crystal, symmetry, case, functional, remark, cell volume per atom [Å^3/atom], expt.
GaZn4Rh, "C2/c, No. 15", -, r2SCAN, -, 14.3, -
Ga2CuPtLa, "P4/nmm, No. 129", -, r2SCAN, -, 19.1, -
PdKCsC2, "P3m1, No. 156", -, sX-LDA, -, 25.3, -
CdCoLa2Mg, "P4/mmm, No. 123", -, r2SCAN, -, 27.3, -
Fe2CoMn, "P4/mmm, No. 123", +0.75% uniaxial strain along [001], MEAM (force field), -, 11.8, -
Y2ZnC, P63/mmc, -, r2SCAN, -, 21.2, -
MgSnP2O8, C2/m, -0.5% biaxial strain in the (010) plane, r2SCAN, -, 11.2, -
HgCu2SiTe2S2, "C2, No. 5", -, r2SCAN, -, 23.3, -
TiAg3Se4, "P-43m, No. 215", -, r2SCAN, -, 30.0, -
Mg2AsP7, "P1, No. 1", -, BEEF-vdW, -, 20.5, -
CdHg2Se2S, "Cmc21, No. 36", -, r2SCAN+rVV10, -, 27.6, -
K2RbP, "P4/mmm, No. 123", P4/mmm order with 67% unlike pairs, r2SCAN, -, 36.2, -
Ca3Rh6Sn5, Pmmn, -, r2SCAN, -, 20.7, -
Cd3Zn5S8, "Cm, No. 8", -, PBEsol, -, 21.2, -
VNb3C2P2, P3m1, -, PET-MAD-S 1.6 (machine-learned potential), -, 13.0, -
Mg4Ge3Se5Te2, "R3m, No. 160", -1% biaxial strain in the (0001) plane, r2SCAN, -, 22.5, -
Al10Rh2Ca, "Cmcm, No. 63", -, r2SCAN, -, 16.2, -
C3H6N2S, "P21/c, No. 14", at 0.5 GPa, PET-OMAD-S+D3(BJ) (machine-learned potential), -, 8.4, "C3H6N2S (P21/c) at ambient pressure: volume = 9.55 Å³/atom (120 K, diffraction)"
Cd3AsI3, "Pm, No. 6", -, r2SCAN+rVV10, -, 36.6, -
C2H9N4O4P, Cc, at 1 GPa, HSE06+D3, -, 8.5, "C2H9N4O4P (Cc) at ambient pressure: volume = 9.31 Å³/atom (293 K, diffraction)"
BaLiPt, P4/nmm, -, PBEsol, doubtful, 23.5, -
Nb3TiC4, "Cmmm, No. 65", -, r2SCAN, -, 11.0, -
C6H16B10, "P-1, No. 2", -, r2SCAN+rVV10, -, 8.8, "volume = 9.52 Å³/atom (296 K, diffraction)"
Pt2Co3, "Fdd2, No. 43", -, r2SCAN, -, 13.0, -